DFT results

Cu4Co5Se8 (space group #123) by r2SCAN meta-GGA → density 6.47 g/cm3, energy above the lowest-energy combination of other phases 99 meV atom⁻¹, cohesive energy per atom 3.69 eV atom⁻¹, DOS(EF) 0.62 per eV per atom
Cu2HfSSe2 (space group C2/m), +2.4% uniaxial strain along [010], other dimensions held by r2SCAN meta-GGA → total energy per atom referenced to zero strain 4.028 meV atom⁻¹, uniaxial stress σ (positive in tension) 2.821 GPa
ScInSe2 (space group #160), n-type carriers by r2SCAN + spin-orbit coupling (remark: The undoped crystal's own electrons and holes change the coefficient by 10 μV/K or more up to 10¹⁹ per cm³ at 300 K, up to 10²⁰ at 600 K and up to 10²⁰ at 900 K, and the second set's often at heavier doping and lower temperature too. Those values hang on the gap, and on giving electrons and holes the same relaxation time. r2SCAN usually makes a gap too narrow. HSE06 gives these bands a gap of 0.36 eV) → S (300 K, doping 1e+18 cm⁻³) -46 μV K⁻¹, S (300 K, doping 1e+19 cm⁻³) -230 μV K⁻¹, S (300 K, doping 1e+20 cm⁻³) -140 μV K⁻¹, S (300 K, doping 1e+21 cm⁻³) -43 μV K⁻¹
ZrTiZn (space group #107) by GGA-PBEsol → D(E) averaged from about 0.2 eV below to about 0.2 eV above EF 1.129 states/eV per atom, ⟨vF⟩ 2.755 10⁵ m/s, G_VRH 40.57 GPa, Hill Young's modulus EH 108.7 GPa, elastic stiffness c11 148.6 GPa, elastic stiffness c12 87.75 GPa
CaLaAgSe2S (space group #63) by r2SCAN+rVV10 → shortest Ag–S distance 2.57 Å, shortest Ag–Se distance 2.61 Å, shortest Ca–S distance 2.89 Å, shortest La–S distance 2.98 Å
BaCaBO3F (space group #174) by GGA-PBEsol (remark: without LO-TO splitting) → highest optical phonon frequency at Γ 1238 cm⁻¹
Fr2TlRhF6 (space group #225) by HSE06 hybrid DFT → computed band-gap energy 4.3 eV
Ti2SbTe2 (space group #166) by r2SCAN+rVV10 → magnetic moment per atom 0.0 μ_B/atom
Eu2ZnGe2OS6 (space group #113), geometry optimized with r2SCAN by B3LYP → computed band-gap energy 1.9 eV [measured: band gap 2.35 eV (powder, diffuse reflectance)]
alpha'-strontium orthosilicate (001), terminated by Sr over 2 O, from the bulk band edges by HSE06 hybrid DFT → CBM depth below vacuum -1.0 eV
CaMnO2Cl (space group #12) by r2SCAN + spin-orbit coupling → magnetic anisotropy constant K 0.69 MJ/m³, magnetocrystalline energy 0.35 meV per magnetic atom
BaBi2S4 (space group P-6) by r2SCAN+rVV10 shifted to the HSE06 gap → n(0) 3.05, ε∞ 9.32, n at 589 nm 3.53, Δn (long-wavelength limit) 0.214, birefringence value (Δn) at λ = 589 nm 0.434, direct absorption onset at α = 1 μm⁻¹ 1.93 eV
Sr2MnAmO6 (space group #225) by r2SCAN+U shifted to the HSE06 gap → absorption coefficient at 589 nm from direct transitions 0.00 per μm, ideal solar cell efficiency η (thickness L = 0.5 μm, direct absorption) 5.4 %
Sr2GaAl7 (space group P-4m2) by r2SCAN meta-GGA → 4s orbital population per Ga atom (occupied states) 1.1, barycentre of the filled part of the Ga 4s band referenced to the Fermi energy -6.52 eV, 4p orbital population per Ga atom (occupied states) 2.3, barycentre of the filled part of the Ga 4p band referenced to the Fermi energy -3.37 eV, 3p orbital population per Al atom (occupied states) 2.4, barycentre of the filled part of the Al 3p band referenced to the Fermi energy -3.16 eV
Ni3VO4(AsO4) (space group #12) by r2SCAN+U → electron density-of-states effective mass 14 m_e, Nc at room temperature 1.3e+21 cm⁻³, energy of the next same-spin conduction band above the lowest conduction band 0.00 eV, mh 4.6 m_e, density of states effective mass of holes 5.4 m_e, effective valence band density of states (300 K) 3.2e+20 cm⁻³
KZrSe2F (space group #11) by r2SCAN+rVV10 → 3p orbital population per K atom (occupied states) 6.0, mean energy of the filled potassium 3p states measured from the valence band edge -12.88 eV, 4d orbital population per Zr atom (occupied states) 2.3, mean energy of the filled zirconium 4d states measured from the valence band edge -2.97 eV, 4p orbital population per Se atom (occupied states) 4.7, mean energy of the filled selenium 4p states measured from the valence band edge -1.76 eV